{"formula": "Au1 Sb1 Sc1", "sg": "F-43m", "xc": "r2SCAN", "volume [Å³ per atom]": 23.3}
{"formula": "Au5 Sn1", "sg": "R32", "xc": "PBE", "volume [Å³ per atom]": 18.9, "measured": "volume 17.88 Å³/atom (diffraction)"}
{"formula": "hexagonal LiO", "sg": "P63/mmc", "case": "at 3 GPa", "xc": "PBE", "volume [Å³ per atom]": 8.0, "measured": "LiO (P63/mmc) at ambient pressure: volume 8.47 Å³/atom (diffraction)"}
{"formula": "Li2 P1 Pt1", "sg": "P63/mmc", "xc": "PBEsol", "volume [Å³ per atom]": 14.2}
{"formula": "Al3 Ga2 Ge3 Te4", "sg": "Pmn21", "xc": "optB86b-vdW", "volume [Å³ per atom]": 28.1}
{"formula": "Ce1 Ge1 Mn1", "sg": "P4/nmm", "xc": "r2SCAN", "volume [Å³ per atom]": 21.9}
{"formula": "A15 Zr3Au", "xc": "r2SCAN+SOC", "volume [Å³ per atom]": 20.8, "measured": "volume 20.64 Å³/atom (diffraction)"}
{"formula": "Cu1 Ir1 W2", "sg": "Pmm2", "xc": "PBEsol", "volume [Å³ per atom]": 14.2}
{"formula": "KPt2O4", "sg": "I41/a", "xc": "PBEsol", "volume [Å³ per atom]": 14.6}
{"formula": "GeSb2Se2Te2", "sg": "R3m", "case": "-0.8% biaxial strain in the (0001) plane", "xc": "rev-vdW-DF2", "volume [Å³ per atom]": 28.3}
{"formula": "β-cristobalite SiO2", "sg": "I-42d", "xc": "BKS (force field)", "remark": "doubtful", "volume [Å³ per atom]": 16.9, "measured": "SiO2 (P3121): volume 12.58 Å³/atom (diffraction)"}
{"formula": "B1 Ge2 Sc2", "sg": "I4/mmm", "xc": "PET-OMAD-S (machine-learned potential)", "volume [Å³ per atom]": 17.9}
{"formula": "Pt2 Si1", "sg": "I4/mmm", "case": "P = 5 GPa", "xc": "PET-MAD-S 1.6 (machine-learned potential)", "remark": "doubtful", "volume [Å³ per atom]": 15.1, "measured": "Pt2 Si1 (I4/mmm) at ambient pressure: volume 15.49 Å³/atom (diffraction)"}
{"formula": "rock-salt AgCl", "case": "P = 4 GPa", "xc": "PBEsol", "volume [Å³ per atom]": 19.0, "measured": "AgCl (Fm-3m) at ambient pressure: volume 21.33 Å³/atom (diffraction)"}
{"formula": "F3 Na1 Sn1", "sg": "R3m", "xc": "r2SCAN", "volume [Å³ per atom]": 17.6}
{"formula": "Sb2 Ti1", "sg": "I4/mcm", "xc": "r2SCAN", "volume [Å³ per atom]": 21.8, "measured": "volume 21.51 Å³/atom (293 K, diffraction)"}
{"formula": "K2AgP", "sg": "Cmcm", "xc": "r2SCAN+rVV10", "volume [Å³ per atom]": 27.4, "measured": "volume 28.14 Å³/atom (diffraction)"}
{"formula": "Sb2 Si1 V4", "sg": "I4/mcm", "xc": "r2SCAN+rVV10", "volume [Å³ per atom]": 16.7}
{"formula": "Cl4 Pb1 Sr1", "sg": "Pmn21", "xc": "r2SCAN+rVV10", "volume [Å³ per atom]": 25.6}
{"formula": "F3 Sc1", "sg": "Pm-3m", "xc": "PBE", "volume [Å³ per atom]": 16.7, "measured": "volume 16.15 Å³/atom (300 K, diffraction)"}
{"formula": "NaBiTe2", "sg": "R-3m", "xc": "PET-OMat-S (machine-learned potential)", "volume [Å³ per atom]": 33.7}
{"formula": "Ba1 C1 O3", "sg": "R32", "xc": "r2SCAN", "volume [Å³ per atom]": 17.0, "measured": "Ba1 C1 O3 (Pnma): volume 15.23 Å³/atom (diffraction)"}
{"formula": "ReAlSi", "sg": "I4mm", "xc": "r2SCAN", "volume [Å³ per atom]": 13.5}
{"formula": "Br4 Li2 Mn1", "sg": "Cmmm", "xc": "r2SCAN+rVV10", "volume [Å³ per atom]": 23.1}
{"formula": "Cs1 P1 Rh1", "sg": "P4/nmm", "case": "spin polarization neglected", "xc": "r2SCAN+rVV10", "volume [Å³ per atom]": 31.3}
{"formula": "As1 Ir1 Sb1", "sg": "P21/c", "xc": "r2SCAN+rVV10", "volume [Å³ per atom]": 19.7}
{"formula": "Heusler TiRu2Al", "sg": "Fm-3m", "xc": "PET-OMAD-S (machine-learned potential)", "volume [Å³ per atom]": 13.6}
{"formula": "LaCoAlCmO6", "sg": "R3", "xc": "r2SCAN+U", "volume [Å³ per atom]": 10.8}
{"formula": "NaCrSi2O6", "sg": "C2/c", "xc": "r2SCAN", "volume [Å³ per atom]": 10.5, "measured": "volume 10.50 Å³/atom (297 K, diffraction)"}
{"formula": "C2 Hf1 Zr1", "sg": "P4/mmm", "xc": "r2SCAN", "volume [Å³ per atom]": 12.8}
{"formula": "O4 Se1 Te1", "sg": "P21", "xc": "r2SCAN+rVV10", "volume [Å³ per atom]": 14.5, "measured": "O4 Se1 Te1 (P1): volume 15.14 Å³/atom (diffraction)"}
{"formula": "w-AlN", "case": "ε_biax = +1% in the (0001) plane", "xc": "r2SCAN", "volume [Å³ per atom]": 10.5, "measured": "unstrained AlN (P63mc): volume 10.43 Å³/atom (diffraction)"}